First-principles data

With DFT (PBEsol), we obtain for BaPdIn in P-6m2 a wavenumber of the lowest-lying optical phonon at the Brillouin zone centre (negative if imaginary) of 57.42 cm^-1.

With DFT (PBEsol), we obtain for orthorhombic PdSnS (palladium tin sulfide) in No. 29 a wavenumber of the lowest-lying optical phonon at the Brillouin zone centre (negative if imaginary) of 82.36 cm^-1.

With r2SCAN meta-GGA, we obtain for tetragonal Ti-Pd-Al compound TiPd9Al2 in No. 123 an ωp of 3.44 eV, a square root of the mean-square Fermi velocity of 3.31 ×10⁵ m/s, a ρλ of 16.0 ×10⁻¹⁶ Ω m², a lowest plasma frequency ωp of 2.69 eV, a largest principal value of ωp of 3.77 eV and a ρ × λ (best axis) of 14.4 ×10⁻¹⁶ Ω m².

Calculations on tetragonal Zr-Ag-Al compound Zr2AgAl2 in No. 127 with r2SCAN meta-GGA yield an elastic tensor component C11 of 186 GPa, an elastic tensor component C12 of 84.4 GPa, an elastic tensor component C13 of 76.6 GPa, an elastic tensor component C33 of 177 GPa, an elastic tensor component C44 of 105 GPa and an elastic tensor component C66 of 75.7 GPa.

Calculations on Fm-3m MgO(100) on I-42m Cu2HgSiTe4(001) with r2SCAN+rVV10 yield an ideal work of separation of 0.551 J/m², a shortest film–substrate distance of 2.02 Å and an interfacial dipole energy of -1.15 eV.

With r2SCAN with HSE06 band edges, we obtain for the point defect Sb(Ge) in kesterite-type Ag2ZnGeS4 an unpaired-electron count n_unp at a net charge of +1 of 0.00, an unpaired-electron count n_unp at a net charge of 0 of 1 and an unpaired-electron count n_unp at a net charge of -1 of 0.00.

With r2SCAN meta-GGA, we obtain for low-temperature orthorhombic lanthanum cuprate (-3% (001) biaxial strain) a calculated bandgap of 0.00 eV.

With r2SCAN meta-GGA, we obtain for tetragonal Sr2Au4InSi3 (strontium gold indium silicide) in No. 115 a density of states at the Fermi energy of 0.37 per eV per atom.

Calculations on WAlSi in I4mm with r2SCAN meta-GGA yield a width of the energy range where the principal components of Re ε differ in sign of 0.02 eV and an average interband ε₂ between 800 and 2500 nm of 19.

With r2SCAN meta-GGA, we obtain for yttrium aluminum garnet (YAG) (T = 600 K) a κ_lat of 5.1 W/m·K, a κ_lat without phonon-isotope scattering of 5.1 W/m·K, a polycrystalline lattice thermal conductivity (100 nm grain size) of 3.5 W/m·K, a lattice component of thermal diffusivity of 1.5 mm²/s, a constant-volume heat capacity of 3.45 MJ/(m³ K) and an anharmonic phonon linewidth as a percentage of phonon frequency (weighted by heat capacity) of 2.8.

With r2SCAN+U, we obtain for tetragonal Sr2CoHfO6 (strontium cobalt hafnium oxide) in No. 123 a log-log slope of magnetic moment versus volume of 0.41 and an inverse volume compressibility of 164 GPa.

With r2SCAN with HSE06 band edges, we obtain for the point defect Y(Ba) in monoclinic Ba2LaAg5S6 (barium lanthanum silver sulfide) in No. 12 (Δμ at the growth limit of lowest defect ΔHf) an energy of defect formation with the Fermi level at the gap centre of 1.43 eV.

With r2SCAN with spin–orbit coupling, we obtain for conduction electrons in monoclinic silver diphosphide (AgP2) in No. 14 (remark: The undoped crystal's own electrons and holes change the coefficient by 10 μV/K or more up to 10¹⁸ per cm³ at 900 K, and the second set's often at heavier doping and lower temperature too. Those values hang on the gap, and on giving electrons and holes the same relaxation time. r2SCAN usually makes a gap too narrow. HSE06 gives these bands a gap of 1.23 eV) a thermopower S with 1e+18 carriers/cm³ at 900 K of -368 uV/K, a thermopower S with 1e+19 carriers/cm³ at 900 K of -478 uV/K, a thermopower S with 1e+20 carriers/cm³ at 900 K of -296 uV/K and a thermopower S with 1e+21 carriers/cm³ at 900 K of -150 uV/K.

Calculations on rhombohedral NaSn2As2 (sodium tin arsenide) in No. 166 with r2SCAN+rVV10 yield a degree of current spin polarization (negative when minority-spin dominated) of 0.00 %, a √⟨v_F²⟩ of 4.84 10⁵ m/s, a smallest unscreened plasma frequency for any polarisation direction of 1.97 eV, a resistivity–mean free path product of 33.9 10⁻¹⁶ Ω m², a product of bulk resistivity and mean free path along the most favourable axis of 28.4 10⁻¹⁶ Ω m² and a worst-axis ρλ product of 55.2 10⁻¹⁶ Ω m².

With r2SCAN+rVV10, we obtain for triclinic C11H4F3NS in No. 2 an average net Bader charge per C atom of 0.25 e, an average net Bader charge per H atom of 0.08 e, an average net Bader charge per N atom of -1.34 e, an average net Bader charge per S atom of 0.28 e and an average net Bader charge per F atom of -0.68 e.

Calculations on orthorhombic Ni-Ag-Au compound NiAg6Au17 in No. 71 with r2SCAN meta-GGA yield a shear modulus μ of 27 GPa and a Young's modulus of elasticity of 77 GPa.

Calculations on In in I4/mmm with HSE06 hybrid DFT yield a calculated bandgap of 0.00 eV. Measurements on it find a band gap of 0 eV (a metal, no gap).

Calculations on cubic Rb-Cs-Bi compound RbCs2Bi in No. 225 with r2SCAN+D3(BJ) yield a ΔEf of -0.47 eV/atom.

With PBEsol+U, we obtain for monoclinic MgNiP2O7 in No. 5 a maximum polar-mode LO frequency ωLO of 1203 cm^-1.

Calculations on orthorhombic magnesium silicon nitride in No. 33 (ε_biax = +2.25% in the (100) plane, all other strains zero) with DFT (PBEsol) yield a wavenumber of the lowest-lying optical phonon at the Brillouin zone centre (negative if imaginary) of 209.3 cm^-1, a direction-averaged optical dielectric constant of 4.507 and a directionally averaged long-wavelength refractive index of 2.123.

Calculations on tetragonal NiRhTaO6 (nickel rhodium tantalum oxide) in No. 102 (T = 300 K) with r2SCAN+U yield an ω at 50% κph accumulation (100 nm grains) of 90 cm^-1 and an ω at 90% κph accumulation (100 nm grains) of 253 cm^-1.

With r2SCAN meta-GGA, we obtain for monoclinic CsBeCl3 (cesium beryllium chloride) in No. 12 a calculated bandgap of 6.52 eV.

Calculations on the point defect F(i) in rhombohedral BaGdO3 (barium gadolinium oxide) in No. 167 with r2SCAN meta-GGA yield a change in the cell's net magnetic moment due to a single fluorine interstitial of 1 μ_B.

Calculations on VN(100) on top of TaAs(103) with r2SCAN+rVV10 yield an ideal work of separation of 1.07 J/m², a shortest film–substrate distance of 2.19 Å and a contact potential difference V_CPD of -1.10 eV.